compound & space group & system & method & remark & result & observed \\
\hline
(10-10) hexagonal Y₃Ir₂AgIn₃ surface & #189 & 6.6 Å thick film & r2SCAN & - & electron work function 3.2 eV & - \\
tetragonal Sn₄AsSe₃ & #139 & - & r²SCAN+rVV10 & - & L* (CIELAB colour) 85; color coordinate a* -3; CIE b* 0.00; C* (CIELAB color) 3 & - \\
trigonal Sr₃ZnTa₂O₉ (strontium zinc tantalate) & #164 & electrons as charge carriers & r²SCAN + spin-orbit coupling & - & thermopower S with 1e+18 carriers/cm³ at 600 K -597 μV/K; thermopower S with 1e+19 carriers/cm³ at 600 K -401 μV/K; thermopower S with 1e+20 carriers/cm³ at 600 K -223 μV/K; thermopower S with 1e+21 carriers/cm³ at 600 K -114 μV/K & - \\
BaCu2O3 & Cmmm & - & r2SCAN & - & lattice parameter along the a axis 3.983 Å; unit cell dimension b 11.53 Å; c lattice constant 3.899 Å; ρ_calc 5.793 g/cm³; mean distance to the closest neighbouring atom 2.026 Å & - \\
cubic Mg₃HgO₄ & #215 & - & SevenNet-0 (machine-learned potential) & - & min. optical phonon freq. at Γ (imag. as negative) 85.68 cm⁻¹ & - \\
orthorhombic Mg₃Ag₂Zn₉ & #71 & - & r2SCAN & - & real part of the dielectric function at 633 nm -24; imaginary part of the relative permittivity at 633 nm 22 & - \\
monoclinic Sr₂InSn₃ & #8 & - & r2SCAN & - & Vzz(In) 5.37 ×10²¹ V/m²; EFG asymmetry parameter η at the In site 0.78; absolute value of the nuclear quadrupole coupling constant of indium 100 MHz; In NQR frequency ν_NQR (highest line) 15.8 MHz & - \\
MgCd2Se2S & Cmc21 & In on Cd's site & r²SCAN+rVV10 with HSE06 band edges & further charges may be stable & no. of unpaired electrons for defect charge +1 0.00; no. of unpaired electrons for defect charge 0 1 & - \\
tetragonal LaRuAl₄Si₂ & #123 & - & r2SCAN & - & Vzz(La) 6.33 ×10²¹ V/m²; EFG asymmetry parameter η at the La site 0.00; absolute value of the nuclear quadrupole coupling constant of lanthanum 31.6 MHz; La NQR frequency ν_NQR (highest line) 6.76 MHz; Vzz(Ru) -1.55 ×10²¹ V/m²; EFG asymmetry parameter η at the Ru site 0.00 & - \\
monoclinic Sn(SeO₃)₂ (tin(IV) selenite) & #14 & electrons as charge carriers & r²SCAN + spin-orbit coupling & - & thermopower S with 1e+18 carriers/cm³ at 300 K -563 μV/K; thermopower S with 1e+19 carriers/cm³ at 300 K -366 μV/K; thermopower S with 1e+20 carriers/cm³ at 300 K -181 μV/K; thermopower S with 1e+21 carriers/cm³ at 300 K -51 μV/K & - \\
monoclinic BaLuF₅ & #15 & - & r2SCAN & - & mean atomic volume 15 Å³ per atom & - \\
alpha-arsenic & - & - & r²SCAN+rVV10 & - & reflectivity for light of wavelength 450 nm 52 %; reflectivity for light of wavelength 550 nm 52 %; reflectivity for light of wavelength 633 nm 51 %; reflectivity for light of wavelength 650 nm 50 % & - \\
monoclinic CaFe₂Si₄O₁₂ & #5 & - & r²SCAN+U & - & maximum phonon frequency 1151 cm⁻¹; highest zone-center longitudinal optical phonon frequency 1151 cm⁻¹; mean vibrational frequency 486 cm⁻¹; first-moment Debye temperature 933 K; largest phonon band gap 92 cm⁻¹; zero-point vibrational energy 90.4 meV per atom & - \\
tetragonal TaFeGa₅ & #123 & -2.25% equibiaxial strain in (001), other strain components zero & r2SCAN & - & mean distance to the closest neighbouring atom 2.480 Å; shortest Ta nearest-neighbour distance 2.782 Å; longest Ta–X distance (X = first-shell neighbor) 2.791 Å & - \\
orthorhombic KTl₃I₄ & #65 & - & r2SCAN & - & min. optical phonon freq. at Γ (imag. as negative) 17.94 cm⁻¹ & - \\
rutile ruthenium dioxide & - & - & PET-OMat-S (machine-learned potential) & - & mean atomic volume 11 Å³ per atom & volume 10.46 Å³/atom (diffraction) \\
monoclinic SrAgAs & #11 & - & HSE06 & - & computed bandgap energy 0.0 eV & - \\
cubic ScPd₂Cd & #225 & - & RPA@r²SCAN & - & E_f -0.8 eV/atom & - \\
NbPtCuZn & F-43m & - & r2SCAN & - & niobium 4d occupation number per atom 4.6; occupied Nb 4d band center relative to the Fermi level -2.70 eV; platinum 5d occupation number per atom 8.9; occupied Pt 5d band center relative to the Fermi level -4.11 eV; copper 3d occupation number per atom 9.7; occupied Cu 3d band center relative to the Fermi level -2.99 eV & - \\
(110) cubic Ba₂HfSnO₆ surface & #225 & top layer a half layer of O, then Ba₂HfSnO₂, from the bulk band edges & HSE06 & - & surface ionization energy 7.4 eV & - \\
monoclinic Sc₃NiSi₃ & #12 & - & r2SCAN & - & elastic stiffness C44 89.6 GPa; elastic stiffness C55 74.1 GPa; elastic stiffness C66 79.6 GPa; elastic stiffness C15 2.4 GPa; elastic stiffness C25 1.3 GPa; elastic stiffness C35 3.1 GPa & - \\
B6P & R-3m & As on P's site, in the growth that favours it most & r²SCAN with HSE06 band edges & - & formation energy with the Fermi level at midgap 0.10 eV & - \\
orthorhombic Ca₂Mn₂O₅ & #46 & - & HSE06 & - & computed bandgap energy 0.0 eV & - \\
MgRhF6 & R-3 & (01-12) surface, ending in half a plane of F over 2 F and MgRh & r2SCAN & - & local magnetic moment of the topmost Rh atoms 0.56 μ_B & - \\
Ca2GaSbP & P21/m & - & r²SCAN+rVV10 & - & Vzz(Ga) -5.89 ×10²¹ V/m²; EFG asymmetry parameter η at the Ga site 0.35; absolute value of the nuclear quadrupole coupling constant of gallium 24.4 MHz; Ga NQR frequency ν_NQR (highest line) 12.4 MHz; Vzz(Sb) -14.6 ×10²¹ V/m²; EFG asymmetry parameter η at the Sb site 0.39 & - \\
tetragonal Pr₂NiGa₁₂ & #125 & - & r2SCAN & - & PDOS(EF) of praseodymium 5d orbitals per eV per atom of Pr 0.33; PDOS(EF) of nickel 3d orbitals per eV per atom of Ni 0.33; PDOS(EF) of gallium 4s orbitals per eV per atom of Ga 0.052; PDOS(EF) of gallium 4p orbitals per eV per atom of Ga 0.15 & - \\
tetragonal Sr₂MgAu₄Si₃ & #115 & - & r2SCAN & - & modulus of rigidity (G) 36.4 GPa; Young's modulus 95.9 GPa; Poisson's ratio σ 0.32; ρ_calc 8.66 g/cm³; bulk modulus −V(∂P/∂V) 86.5 GPa; elastic anisotropy index Aᵁ 0.28 & - \\
orthorhombic Cu₅Au & #38 & - & r2SCAN & - & interband ε2 at 0.5 eV 68; interband ε2 at 0.75 eV 18; interband ε2 at 1 eV 6.6; interband ε2 at 1.25 eV 4.1; interband ε2 at 1.5 eV 5.7; interband ε2 at 2 eV 13 & - \\
FeTiTaO6 & P42nm & - & r²SCAN+U & - & max. atomic-sphere spin moment ms 4.02 μ_B; E(best non-AM order) − E(best AM order) -9.0 meV per magnetic atom & - \\
tetragonal Zr₃GeO₈ & #121 & - & HSE06+BSE & - & binding energy E_bind of the lowest momentum-direct exciton 0.563 eV; energy of the lowest optically active exciton 5.499 eV; BSE refractive index at 589 nm 2.236 & - \\
tetragonal FrLiCdTe₂ & #119 & - & r²SCAN+rVV10 & - & average Fr Bader charge 0.78 e; average Li Bader charge 0.88 e; average Cd Bader charge 0.50 e; average Te Bader charge -1.08 e & - \\
monoclinic Ag₂AuGa₈ & #12 & - & r2SCAN & - & computed bandgap energy 0.0 eV & - \\